Simulation summary

rhombohedral CaMo₆Se₈ in R3̄
functional: DFT (r2SCAN)
Fermi-level DOS projected onto Ca 3d orbitals (per eV per Ca atom): 0.10
Fermi-level DOS projected onto Mo 4d orbitals (per eV per Mo atom): 0.88
Fermi-level DOS projected onto Se 4p orbitals (per eV per Se atom): 0.32

monoclinic Pb₂Si₃Ge₃ in Cm
functional: hybrid DFT (HSE06)
enthalpy of mixing ΔH_mix from the C2/m end members PbSi₃ and PbGe₃: 14.73 meV atom⁻¹

monoclinic Nb₂Te₃ in C2/m, 3d core orbital of niobium, reference: niobium, in space group 229
functional: DFT (r2SCAN)
BE relative to E_F: 203.33 eV
core-electron binding energy shift (ΔCEBE): 1.03 eV
core-level shift in the initial-state approximation: 1.19 eV
screening contribution to ΔE_B: -0.16 eV

orthorhombic Cs₂NiMnS₄ in Fddd
functional: r2SCAN+rVV10
average Bader volume of Cs: 37.1 Å3
average Bader volume of Ni: 12.1 Å3
average Bader volume of Mn: 11.0 Å3
average Bader volume of S: 32.0 Å3

tetragonal FeSi₂ in P4/mmm, pH: 7
functional: a Pourbaix diagram (r2SCAN, with tabulated energies of ions and oxides)
Gibbs free energy relative to the stable Pourbaix phases at 1.23 V and pH 7: 7.07 eV/atom
mole fraction of constituent elements other than O and H leached or evolved as gas at 1.23 V, pH 7: 67 %
volume of oxygen-bearing solid decomposition products relative to the original volume at 1.23 V and pH 7: 0.7

tetragonal MgHfN₂ in I4₁/amd
functional: PET-MAD-S 1.6 (machine-learned potential)
average κ_L at room temperature: 15.88 W/mK
in-plane (⊥ c) lattice thermal conductivity at room temperature: 15.29 W/mK
κ_L along the c axis at room temperature: 17.05 W/mK
directionally averaged lattice thermal conductivity at room temperature without isotope scattering: 16.22 W/mK

LaMnCuC in P4/nmm
functional: DFT (r2SCAN)
remark: metallic, and in good metals electrons carry most of the heat
ratio of bulk modulus to shear modulus: 2.44
longitudinal sound velocity: 4.53 km/s
transverse sound velocity: 2.33 km/s
average speed of sound: 2.61 km/s
characteristic Debye temperature Θ: 310 K
theoretical minimum κ_L: 0.81 W/mK

Hf5Ga in Cmmm, Pb substituting for Ga, 1 in 6
functional: optB88-vdW
remark: doubtful: it includes the strain energy of another functional's geometry
energy of substitution: 0.86 eV

Hf2Co3Ni4 in C2/m, -1.6% biaxial strain in the (010) plane
functional: PBEsol+DMFT
calculated band gap E_g: 0.00 eV

orthorhombic Cs₂KScSb₂ in Ibam
functional: r2SCAN+rVV10
average Bader charge of Cs: 0.70 e
average Bader charge of K: 0.72 e
average Bader charge of Sc: 1.56 e
average Bader charge of Sb: -1.84 e

trigonal LaScNi₂Ga₂ in P3̄m1
functional: DFT (r2SCAN)
electronic DOS at the Fermi energy: 0.83 per eV per atom

triclinic Mn₃Ti₃Sb₂O₁₆ in P1
functional: r2SCAN+U
elastic tensor component C45: -1.9 GPa
elastic tensor component C46: 3.6 GPa
elastic tensor component C56: 0.4 GPa

monoclinic Cu₂ZnSiSeS₃ in Cm, hole transport
functional: HSE06 + SOC
S at carrier concentration 1e+18 cm⁻³ and T = 900 K: 757 μV/K
S at carrier concentration 1e+19 cm⁻³ and T = 900 K: 559 μV/K
S at carrier concentration 1e+20 cm⁻³ and T = 900 K: 365 μV/K
S at carrier concentration 1e+21 cm⁻³ and T = 900 K: 189 μV/K

tetragonal CeOAt in P4/nmm
functional: hybrid DFT (HSE06)
calculated band gap E_g: 3.58 eV

CsHgBrICl in P21/m
functional: LAK
electron effective mass: 0.55 mₑ

cubic AgSbF₆ in Ia3̄, antimony self-interstitial (Sbᵢ)
functional: hybrid DFT (HSE06)
(3+/+) level relative to the valence band maximum: 0.70 eV
(3+/+) level's depth below the conduction band minimum: 3.04 eV